Computed values

2H-ZnSe / r2SCANh / mean atomic volume: 22.8 Å3/atom; vs measured: volume = 22.39 Å³/atom (diffraction)
AgGaTe2 [I-42d] / HSE06@PBE / theoretical E_g: 1.11 eV; vs measured: band gap = 1.32 eV (chalcopyrite, direct)
Li2MgPt [Fm-3m, #225] / DFT-PBE / net magnetization: 0.00 μB/atom
Nb6TcAu [Pm-3, #200] / DFT-r2SCAN / ρ_calc: 10.13 g cm⁻³ / cohesive energy: 6.20 eV atom⁻¹ / total density of states (TDOS) at E_F: 0.84 per eV per atom
Sr2PtGaGe2 [Imm2, #44] / r2SCAN+rVV10, from the Fermi surface / average unscreened plasma frequency: 3.86 eV
Ba2V3O9·H2O [Cm] / r2SCAN+U / formation enthalpy: -2.51 eV atom⁻¹
SiO2 [I-42d, #122] / DFT-PBE / mean atomic volume: 14.6 Å3/atom; vs measured: SiO2 (P3221): volume = 12.56 Å³/atom (298 K, diffraction)
fluorite-type PtIn2 / DFT-r2SCAN / electron-phonon resistivity at 300 K: 5.8 micro-ohm cm
LiAu2Al [Fm-3m, #225] / DFT (LDA) / elastic stiffness constant C44: 68.95 GPa / ν (Hill average): 0.354 / polycrystalline longitudinal elastic wave velocity v_l: 3.818 km/s / transverse sound velocity v_t of the polycrystalline aggregate: 1.813 km/s / Debye temperature (elastic): 248.5 K
Rb2Te [P63/mmc, #194], under 6 GPa pressure / vdW-DF-cx / directional harmonic mean hole mass ⟨1/m_h*⟩⁻¹: 0.358 m_0
InAlO3 [P63/mmc, #194] / r2SCAN+rVV10 with independent particles and G0W0's gap / high-frequency dielectric constant ε_∞ in the independent-particle approximation: 3.26
rhombohedral graphite (C) [R-3m], sheet, 3 layers / rev-vdW-DF2 / avg. NN distance r_NN: 1.423 Å / out-of-plane distance between the outermost atoms: 6.647 Å / average interlayer distance d: 3.323 Å
BaTbCuO2(BO3) [P4bm] / DFT-r2SCAN / maximum altermagnetic splitting ΔE_max: 0.05 eV / mean altermagnetic band splitting: 0.015 eV / E(lowest non-altermagnetic order) − E(lowest altermagnetic order): 0.0 meV per magnetic atom
(HF)4(ClF) [P21, #4] / r2SCAN+D4 / formation enthalpy: -1.42 eV atom⁻¹
Sr2HfGeO6 [I4/m, #87] / DFT-r2SCAN / net magnetization: 0.00 μB/atom
vacancy-ordered double perovskite Cs2SnCl6 [Fm-3m] / DFT-PBEsol / formation enthalpy: -1.59 eV atom⁻¹
Ni3Fe2O6 [C2/m, #12] / r2SCAN+U / ρ_calc: 5.81 g cm⁻³
ZrTaTc2 [Fm-3m] / DFT-r2SCAN / logarithmic average phonon frequency ω_log in r2SCAN: 20.9 meV / clean-limit London penetration depth (r2SCAN): 37 nm / ξ_0 (clean limit, r2SCAN): 730 nm / superconducting gap variation over the Fermi surface (r2SCAN): 90 % / electron–phonon coupling constant times mean square phonon energy: 219 meV²
RbNaTiO3 [C2/c] / r2SCAN+rVV10 / bulk modulus B_0: 72 GPa
TcRh [R-3m, #166] / DFT-PBEsol / formation enthalpy: -0.04 eV atom⁻¹
monoclinic LaTaO4 [P21/c] / DFT-HSE06 / theoretical E_g: 5.06 eV
ordered MoSe0.75Te1.25 [Pm, #6], In_Mo (site 4 of 4), doped with 25% indium / DFT-PBE / near-Fermi-level density of states (DOS, window half-width ≈ 0.4 eV): 0.490 states/eV per atom
NiMo2O6 [C2/m, #12] / r2SCAN+U / theoretical E_g: 1.50 eV
Ta2VMn3Sn2 [Amm2, #38] / DFT-PBEsol / formation enthalpy: 0.08 eV atom⁻¹
Mg2SbN3 [C2/m, #12] / DFT-r2SCAN / theoretical E_g: 2.80 eV
As2Se3 [C2/m, #12] / DFT (LDA) / CBM effective mass: 0.19 m_0; vs measured: As2Se3 (phase not stated): electron mass = 0.36 m_e
Sr3PbTe4 [Pm-3m, #221] / DFT (LDA) (remark: doubtful: it includes the strain energy of another functional's geometry) / SrTe–PbTe mixing energy (Fm-3m endmembers as reference): 20.80 meV/atom
In3P2Sb [C2221] / PET-MAD-S 1.6 (machine-learned potential) / mean atomic volume: 28.5 Å3/atom
RbNaTe [P63/mmc, #194] / DFT-r2SCAN / ρ_calc: 3.47 g cm⁻³ / energy above the convex hull of competing phases: 47 meV/atom / cohesive energy: 2.53 eV atom⁻¹
K2Mn3F12 [R-3m, #166], transition: Curie / r2SCAN+U fit to orders, mean field / mean-field T_C from exchange constants fitted to the energies of magnetic configurations: 343 K
RbTl3SnTe4 [P-43n, #218] / r2SCAN+rVV10 / formation enthalpy: -0.45 eV atom⁻¹
WReS2Se2 [P-6m2] / DFT-PBEsol / near-Fermi-level density of states (DOS, window half-width ≈ 0.2 eV): 0.485 states/eV per atom